Calculated properties

compound & space group & system & observed & functional & result \\
\hline
Ni$_{5}$Pd$_{4}$Fe$_{4}$ & I4/m & (100) facet, film thickness 9.4 Å & - & DFT-PBEsol & D(E) averaged from about 0.2 eV below to about 0.2 eV above E$_{F}$ 0.848 states/eV per atom; electron spin polarization in an energy window around E$_{F}$ -63.68 %; largest on-site spin moment 3.143 μB \\
A15 PdV$_{3}$ & Pm$\bar{3}$n & under +2.4% shear between [110] and [001] & - & BEEF-vdW & D(E) averaged from about 0.2 eV below to about 0.2 eV above E$_{F}$ 1.638 states/eV per atom \\
Co$_{3}$Si & - & film, in (100) orientation,, ca. 8 Å thick & - & HSE12s & D(E) averaged from about 0.2 eV below to about 0.2 eV above E$_{F}$ 0.217 states/eV per atom; electron spin polarization in an energy window around E$_{F}$ 35.55 %; largest on-site spin moment 2.215 μB \\
Ba2CuPd3Zn4 & C222 & +1% uniaxial strain along [100] & - & DFT-r2SCAN & D(E) averaged from about 0.2 eV below to about 0.2 eV above E$_{F}$ 0.416 states/eV per atom; total energy per atom referenced to zero strain 0.196 meV/atom; longitudinal stress in uniaxial tension (+) or compression (−) 0.358 GPa \\
Cu$_{2}$AgSr & R$\bar{3}$m & - & - & mBEEF & D(E) averaged from about 0.2 eV below to about 0.2 eV above E$_{F}$ 0.374 states/eV per atom; ⟨v$_{F}$⟩ 7.443 10⁵ m/s \\
HfNbSn & I4/mmm & (001) surface, 15.2 Å film & - & DFT-r2SCAN & D(E) averaged from about 0.2 eV below to about 0.2 eV above E$_{F}$ 0.428 states/eV per atom \\
NiPt & Pmmn & ε = +2% along [001], all other strain components zero & unstrained Ni0.5Pt0.5 (alloy, Fm-3m): ordered moment = 0.28 μB (for Ni, magnetic diffuse neutron scattering) & DFT-PBEsol & D(E) averaged from about 0.2 eV below to about 0.2 eV above E$_{F}$ 1.570 states/eV per atom; electron spin polarization in an energy window around E$_{F}$ -58.08 %; largest on-site spin moment 0.748 μB; E$_{MCA}$ (positive: easy axis, negative: easy plane) 0.572 meV/atom; magnetocrystalline anisotropy energy density (positive for an easy axis) 6.944 MJ/m³; orbital magnetic moment μ$_{L}$ of the most magnetic species 0.026 μB \\
Heusler FeCo2Ge & Fm-3m & +2.4% uniaxial strain along [110] & - & LAK & D(E) averaged from about 0.2 eV below to about 0.2 eV above E$_{F}$ 0.147 states/eV per atom; electron spin polarization in an energy window around E$_{F}$ 98.98 %; largest on-site spin moment 3.136 μB \\